{"formula": "NaCu3Te2", "sg": "R-3m", "xc": "r2SCAN + SOC", "remark": "The undoped crystal's own electrons and holes change the coefficient by 10 μV/K or more up to 10¹⁸ per cm³ at 600 K and up to 10¹⁹ at 900 K, and the second set's often at heavier doping and lower temperature too. Those values, of which some even have their sign reversed, hang on the gap, and on giving electrons and holes the same relaxation time. r2SCAN usually makes a gap too narrow. HSE06 gives these bands a gap of 0.79 eV", "undoped Seebeck coefficient (a, 300 K) [μV/K]": -203, "undoped Seebeck coefficient (a, 600 K) [μV/K]": -151, "undoped Seebeck coefficient (a, 900 K) [μV/K]": -123, "undoped Seebeck coefficient (c, 300 K) [μV/K]": -742, "undoped Seebeck coefficient (c, 600 K) [μV/K]": -437, "undoped Seebeck coefficient (c, 900 K) [μV/K]": -376}
{"formula": "AgAlSeS", "sg": "Cc", "case": "S_Al", "xc": "r2SCAN with HSE06 band edges", "zero phonon line (electron capture at charge 0) [eV]": 1.48, "relaxation energy (electron capture at charge 0) [eV]": 0.26, "mean phonon energy (electron capture at charge 0) [meV]": 32, "classical barrier to nonradiative capture (electron capture at charge 0) [eV]": 1.44, "emission peak if radiative (electron capture at charge 0) [eV]": 1.22, "emission width at 300 K (electron capture at charge 0) [eV]": 0.29}
{"formula": "SrMg6Cu6", "sg": "Immm", "xc": "r2SCAN meta-GGA", "mean Bader basin volume (Sr) [Å³]": 19.0, "mean Bader basin volume (Mg) [Å³]": 8.1, "mean Bader basin volume (Cu) [Å³]": 26.0}
{"formula": "LiSrLaO3", "sg": "Pnma", "xc": "r2SCAN meta-GGA", "electron density of states mass [m_e]": 1.2, "effective density of conduction states at 300 K [per cm³]": 3.4e+19, "distance to the next conduction band [eV]": 0.09, "hole mass [m_e]": 3.5, "hole density of states mass [m_e]": 4.6, "effective density of valence states at 300 K [per cm³]": 2.5e+20}
{"formula": "CaZn8", "sg": "I4/mmm", "xc": "r2SCAN meta-GGA", "width of hyperbolic range [eV]": 0.00, "mean interband ε2 from 800 to 2500 nm": 82}
{"formula": "Hf3MnAl3Ge2", "sg": "P-62m", "xc": "r2SCAN meta-GGA", "plasma frequency [eV]": 2.40, "rms Fermi velocity [×10⁵ m/s]": 3.16, "resistivity times mean free path [×10⁻¹⁶ Ω m²]": 30.1, "lowest plasma frequency [eV]": 2.37, "highest plasma frequency [eV]": 2.41, "resistivity times mean free path along best axis [×10⁻¹⁶ Ω m²]": 26.9}
{"formula": "KLiTlBr3", "sg": "P2_1/m", "xc": "r2SCAN+rVV10", "electron effective mass [m_e]": 1.00}
{"formula": "ceria (CeO2)", "sg": "Fm-3m", "xc": "DFT (PBEsol)", "lowest optical phonon at the zone centre (negative if imaginary) [cm⁻¹]": 276.9, "mean electronic relative permittivity": 7.768, "long-wavelength refractive index (mean over directions)": 2.787, "birefringence (extraordinary less ordinary index)": 0.000, "experiment": "electronic permittivity = 5.31 (single crystal, transmissivity and reflectivity), refractive index = 2.42 (at 589 nm)"}